DFT results

Rb₂ZnCl₄ (I4/mmm, no. 139) by GW (G0W0 from HSE06) -> theoretical lowest direct bandgap 6.869 eV
NbS₂H (R3m, no. 160) by DSH -> theoretical lowest direct bandgap 2.796 eV
NaLi₃B₂F₁₀ (C2/m, no. 12), ε_biax = -0.5% in the (001) plane by HISS -> theoretical lowest direct bandgap 10.96 eV, E(ε) − E(0) 0.155 meV/atom, average in-plane stress (tensile positive) -0.459 GPa
CGa₄I₆O (R3m, no. 160), 1 GPa by LDA -> theoretical lowest direct bandgap 1.268 eV
CsAsH₄ (C2, no. 5) by DD-r2SCANH -> theoretical lowest direct bandgap 4.460 eV
orthorhombic CsPbBr3 (Pnma), +2% uniaxial strain along [001], other dimensions held by PBEsol -> theoretical lowest direct bandgap 2.883 eV
RbAg2H2F (I4/mmm) by DD-RSH-CAM -> theoretical lowest direct bandgap 2.712 eV
BaAuBSe3 (C2/m), at 6 GPa by SG4 (remark: doubtful: the gap is so narrow that the bands may be crossed or inverted) -> theoretical lowest direct bandgap 0.178 eV
wurtzite-kesterite Ag₂ZnSiS₄, (010)-plane biaxial strain: +3%, cell clamped out of plane by AM05 -> theoretical lowest direct bandgap 1.656 eV [experimental value: unstrained Ag2ZnSiS4 (Pc): optical gap 3.28 eV (at an unstated temperature, by diffuse reflectance spectroscopy)]
C₁₈H₁₀I₂O₂S₂ (P2₁/c, no. 14) by r2SCAN+D3(BJ)-ATM -> theoretical lowest direct bandgap 1.344 eV
C10H6N4O4 (Fmmm), at 0.5 GPa by HSE03 -> theoretical lowest direct bandgap 2.723 eV
α-quartz SiO2 (P3221) by M06-HF -> theoretical lowest direct bandgap 14.85 eV [experimental value: SiO2 (P42/mnm): optical gap 8.75 eV (single crystal, 290 K, optical absorption threshold)]